Computed values

HSE06 gives a Ti–Si defect pair (Ti_Al–Si_Al) in alpha-Al2O3 a binding energy (positive if they attract) (Fermi level at the valence band's top) of -0.36 eV, a binding energy (positive if they attract) (Fermi level at mid-gap) of 0.11 eV and a binding energy (positive if they attract) (between neutral defects) of 1.97 eV. r2SCAN with HSE06 band edges predicts that a F vacancy (V_F) in K3Zn2F7 in I4/mmm (2b (0 0 0.5), allowed μi giving the lowest defect E_form) has a formation energy with Fermi level in mid gap of 0.05 eV. r2SCAN gives Y3Pd5Ag in P63/mcm a unscreened plasma energy of free electrons of 4.46 eV, a least unscreened plasma energy over polarisations of 4.25 eV, a lowest plasmon of 9.65 eV, a plasmonic quality −ε1/ε2 at 633 nm of 0.09, a sunlight absorbed by an opaque piece of 40 % and a daylight through a 10 nm film of 43 %. r2SCAN+rVV10 gives cubic HfN (100) grown on cubic K2O (111) a shortest distance across of 3.03 Å and an interface dipole of 0.839 eV. r2SCAN shifted to the HSE06 gap + spin-orbit coupling gives Ra2AtBrF2 in P4mm a refractive index at long wavelengths of 1.89, an electronic permittivity of 3.58, a refractive index at 589 nm of 1.94, a birefringence at long wavelengths of 0.016, a birefringence at 589 nm of 0.019 and a Abbe number of 26. r2SCAN predicts that ZnO in Pm-3n has a volume of 14 Å³ per atom. In the lab, ZnO (P63mc) shows a volume of 11.90 Å³/atom (293 K, diffraction). r2SCAN+rVV10 predicts that C4H8CuF2N2O2 in P2_1/c has a field gradient Vzz (N) of -9.56 ×10²¹ V/m², a field gradient's asymmetry (N) of 0.48, a quadrupole coupling size (N) of 4.72 MHz, a highest NQR line (N) of 4.11 MHz, a field gradient Vzz (Cu) of -21.6 ×10²¹ V/m² and a field gradient's asymmetry (Cu) of 0.34. r2SCAN predicts that Ga3Ge in I4/mmm has a permittivity at 633 nm (ε1) of -51 and a permittivity at 633 nm (ε2) of 37. r2SCAN+rVV10 gives Cs2PuI2Cl4 in C2/m an energy above hull of 21 meV/atom, a cohesive energy of 3.54 eV/atom, a density of 4.52 g/cm³ and a formation energy with spin-orbit coupling of -2.061 eV/atom. r2SCAN gives Sc3WMn8 in P1 an elastic constant (C11) of 176 GPa, an elastic constant (C12) of 28.9 GPa, an elastic constant (C13) of 31.0 GPa, an elastic constant (C22) of 165 GPa, an elastic constant (C23) of 19.1 GPa and an elastic constant (C33) of 166 GPa. r2SCANh predicts that FeSi-type RuSi has a calculated band gap of 0.7 eV. In experiments on it, the band gap is 0.26 eV (electrical transport). r2SCAN+rVV10 predicts that the (10-10) Y3Zr2Sb3 surface in P6_3/mcm has a surface energy of 1.3 J/m².